{"formula": "Y3CBr5", "sg": "P-1", "xc": "r²SCAN+rVV10", "effective mass mn* for electrons 10° away from the a axis [m_0]": 0.80, "effective electron mass along a direction 8° from [010] [m_0]": 3.2, "electron effective mass me* at 6° from the (001) normal [m_0]": 10}
{"formula": "Sr2Ga2SiO7", "sg": "P2_1", "xc": "DFT (r2SCAN)", "hole band mass in a direction inclined at 7° to [100] [m_0]": 5.0, "mh* along b [m_0]": 6.2, "mh* (7° from c*) [m_0]": 41}
{"formula": "Sc3HgO", "sg": "Pm-3m", "xc": "DFT (r2SCAN)", "EFG tensor eigenvalue Vzz for Sc [×10²¹ V/m²]": -1.61, "ηQ(Sc)": 0.00, "Sc quadrupolar coupling constant CQ (absolute value) [MHz]": 8.56, "position of the highest-frequency peak in the scandium NQR spectrum [MHz]": 1.83, "EFG tensor eigenvalue Vzz for Hg [×10²¹ V/m²]": 0.00, "EFG tensor eigenvalue Vzz for O [×10²¹ V/m²]": 0.00}
{"formula": "Sr2IrCu", "sg": "R3m", "xc": "r²SCAN+rVV10", "remark": "metallic, and in good metals electrons carry most of the heat", "bulk/shear modulus ratio": 2.42, "longitudinal sound velocity [km/s]": 2.91, "transverse elastic wave velocity vt [km/s]": 1.50, "Debye velocity [km/s]": 1.68, "Debye temperature θD [K]": 161, "κ_min [W/mK]": 0.34}
{"formula": "Ta2WNbC2", "sg": "Pm", "xc": "DFT (PBEsol)", "DOS near EF (about ±0.2 eV) [states/eV per atom]": 0.355, "GH [GPa]": 151.2, "Hill Young's modulus EH [GPa]": 383.5, "direction-averaged Drude plasma frequency [eV]": 4.639, "direction-averaged resistivity scaling figure of merit (ρ0λ) [10⁻¹⁶ Ω m²]": 13.34, "νH": 0.268}
{"formula": "La2FeAlO6", "sg": "I4/m", "case": "+1.5% biaxial strain in the (001) plane", "xc": "SevenNet-0 (machine-learned potential)", "remark": "not the ground state", "ΔE vs. the undeformed cell [meV/atom]": 4.066, "average in-plane stress (tensile positive) [GPa]": 3.618}
{"formula": "RbSrUCl6", "sg": "P-31c", "xc": "r²SCAN+U", "electron DOS mass mde [m_0]": 10, "effective density of states in the conduction band at room temperature [per cm³]": 8.4e+20, "separation between the lowest conduction band and the next one of the same spin [eV]": 0.00, "energy of the opposite-spin conduction band minimum above the CBM [eV]": 0.32, "hole DOS mass mdh [m_0]": 39, "300 K effective density of valence-band states NV [per cm³]": 6.1e+21}
{"formula": "AgCoCl3", "sg": "C2/c", "xc": "hybrid DFT (HSE06)", "largest magnitude of the magnetisation integrated over one Co-centred atomic sphere [μB]": 2.58}
{"formula": "Ge/Zn0.5Cd0.25Mg0.25S0.6875Se0.3125 heterostructure (substrate: Ge(110))", "xc": "HSE06 with spin–orbit coupling", "remark": "this method failed a lab check: barrier for electrons", "conduction band offset ΔEc (positive if lower in Ge) [eV]": -0.010}
{"formula": "indium monosulfide", "sg": "Immm", "xc": "DFT (r2SCAN)", "volume [Å3/atom]": 27, "experimental value": "InS (Pnnm): volume 23.29 Å³/atom (diffraction)"}
{"formula": "Mg2In", "sg": "Immm", "xc": "DFT (r2SCAN)", "elastic tensor component C11 [GPa]": 72.4, "elastic tensor component C12 [GPa]": 27.8, "elastic tensor component C13 [GPa]": 32.9, "elastic tensor component C22 [GPa]": 84.9, "elastic tensor component C23 [GPa]": 27.4, "elastic tensor component C33 [GPa]": 77.3}
{"formula": "ditantalum silicide", "sg": "I4/mcm", "case": "-3% biaxial strain in the (001) plane", "xc": "DFT (r2SCAN)", "remark": "without LO-TO splitting", "top zone-centre optical mode [cm^-1]": 452}
{"formula": "TiVO4", "sg": "C2221", "xc": "hybrid DFT (HSE06)", "calculated lowest direct bandgap [eV]": 2.21, "density ρ [g/cm^3]": 4.05, "decomposition energy (negative if stable) [meV/atom]": 29}
{"formula": "Y5Al", "sg": "Cmmm", "xc": "DFT (r2SCAN)", "plasma energy [eV]": 2.24, "rms electron group velocity at EF [×10⁵ m/s]": 2.31, "ρ0 × λ [×10⁻¹⁶ Ω m²]": 24.3, "ωp,min [eV]": 1.62, "maximum plasma frequency [eV]": 2.55, "resistivity–mean free path product along the best axis [×10⁻¹⁶ Ω m²]": 18.3}
{"formula": "MgNb3S6", "sg": "P6_322", "xc": "DFT (r2SCAN)", "ħω_p (intraband, unscreened) [eV]": 2.41, "lowest principal unscreened plasma frequency [eV]": 1.49, "lowest volume plasmon energy Ep [eV]": 0.82, "width of the transparency window above the plasmon [eV]": 1.04, "fraction of incident sunlight absorbed by an opaque specimen [%]": 69, "daylight transmittance of a 10 nm film [%]": 43}
{"formula": "amorphous 89.5SiO2·7.2Al2O3·3.3B2O3", "xc": "r²SCAN+rVV10", "remark": "a learned potential made the glass; this method failed its lab check; its conductivities tend to be low", "κAF(600 K) [W/mK]": 1.12}
{"formula": "CaCoIn5", "sg": "P4/mmm", "xc": "DFT (r2SCAN)", "EFG tensor eigenvalue Vzz for Ca [×10²¹ V/m²]": 0.47, "ηQ(Ca)": 0.00, "Ca quadrupolar coupling constant CQ (absolute value) [MHz]": 0.462, "position of the highest-frequency peak in the calcium NQR spectrum [MHz]": 0.099, "EFG tensor eigenvalue Vzz for Co [×10²¹ V/m²]": 0.81, "ηQ(Co)": 0.00}
{"formula": "TeAsI", "sg": "P2_1/m", "case": "+1.2% biaxial strain in the (100) plane", "xc": "evGW@r²SCAN", "calculated smallest valence-to-conduction band gap at the same k-point [eV]": 1.438}
{"formula": "SrCuH3", "sg": "Cmc2_1", "case": "at 10 GPa", "xc": "DFT (PBEsol)", "calculated smallest valence-to-conduction band gap at the same k-point [eV]": 1.366}
{"formula": "Li4V2F9", "sg": "P-3c1", "xc": "r²SCAN+U", "E_hull [meV/atom]": 34, "density ρ [g/cm^3]": 3.32}
{"formula": "Cs2PtAs2", "sg": "Cmcm", "xc": "DFT (r2SCAN)", "volume [Å3/atom]": 34}
{"formula": "Mo3Zn2N", "sg": "P4_132", "case": "(110) surface", "xc": "r²SCAN+rVV10", "surface energy [J m-2]": 2.6}
{"formula": "Ba2SrWO6", "sg": "R-3", "xc": "DFT (r2SCAN)", "calculated Eg^dir (with SOC) [eV]": 3.44}
{"formula": "CaIrAuGa2", "sg": "P4/nmm", "xc": "DFT (r2SCAN)", "color coordinate L*": 83, "a* (CIELAB colour)": 1, "CIELAB b* (+ yellow, − blue)": 0.00, "chroma (C*ab)": 1}
{"formula": "Cr3CoNi12", "sg": "P4/mmm", "xc": "DFT (r2SCAN)", "saturation magnetization [T]": 0.92, "spin polarization ratio at the Fermi level [%]": -2}
{"formula": "FeAl2O4", "sg": "I41/amd", "xc": "r²SCAN+U", "elastic tensor component C11 [GPa]": 347, "elastic tensor component C12 [GPa]": 96.3, "elastic tensor component C13 [GPa]": 166, "elastic tensor component C33 [GPa]": 303, "elastic tensor component C44 [GPa]": 122, "elastic tensor component C66 [GPa]": 40.4}
{"formula": "Ti5NbPt2", "sg": "P-4m2", "xc": "DFT (r2SCAN)", "DOS(EF) (with SOC) [per eV per atom]": 0.68, "cohesive energy with SOC [eV per atom]": 5.67}
{"formula": "C11H20Cl3NO3", "sg": "P21", "xc": "r²SCAN+rVV10", "calculated lowest direct bandgap [eV]": 4.37}
{"formula": "Ba6PtTi2O11", "sg": "Immm", "xc": "hybrid DFT (HSE06)", "calculated band gap with SOC [eV]": 2.85}
{"formula": "RbFe(SeO3)(SeO4)", "sg": "R-3m", "xc": "r²SCAN+U", "ΔEf [eV per atom]": -1.3}
{"formula": "Be2CdZnTe4", "sg": "P3m1", "xc": "GAM", "wavenumber of the lowest-lying optical phonon at the Brillouin zone centre (negative if imaginary) [cm^-1]": 29.18}
{"formula": "Sr2CrN3", "sg": "Cmcm", "xc": "hybrid DFT (HSE06)", "calculated Eg [eV]": 0.0}